Calculated properties

Task: estimate the HSE06 result for LaRbSe2 in R-3m.
Answer: computed least direct gap 3.39 eV

Task: estimate the HSE06+D3 result for InSeBr in R3m.
Answer: computed least direct gap 2.62 eV, density 5.58 g/cm³ and energy above competing phases 23 meV/atom
When InSeBr (CdCl2 type, R-3m) is measured, the density is 5.11 g/cm³ (experimental density, not X-ray).

Task: estimate the HSE06 result for AgBr2Cu in P-4m2.
Answer: computed least direct gap 2.00 eV

Task: estimate the PBE result for F2Pb in P4_2/mnm.
Answer: computed least direct gap 3.97 eV
As measured, F2Pb (Fm-3m) has a band gap of 5.84 eV (298 K, reflectance).

Q: What does HSE06 give for Bi2O2Se in Pnma?
A: The computed least direct gap is 2.26 eV.

Q: What does HSE06 give for O6Sr2TaY in I4/m?
A: The computed least direct gap is 5.51 eV.
In experiments on O6Sr2TaY (P21/c), the band gap is 4.7 eV (powder, diffuse reflectance).

Q: What does HSE06 give for FNaO3U in R3m?
A: The computed least direct gap is 3.80 eV.

Q: What does HSE06 give for KAuTe in Cmcm?
A: The computed least direct gap is 2.83 eV.

Task: estimate the HSE06 result for CsLi2BP2 in I4/mmm.
Answer: computed least direct gap 2.59 eV

Task: estimate the HSE06 result for AgLuSe2 in P-3m1.
Answer: computed least direct gap 2.52 eV

Q: What does HSE06 give for Mg2SeI2 in Ibam?
A: The computed least direct gap is 3.07 eV.

Task: estimate the r2SCAN result for NaLiMn3S4 in P-42m.
Answer: computed least direct gap 2.37 eV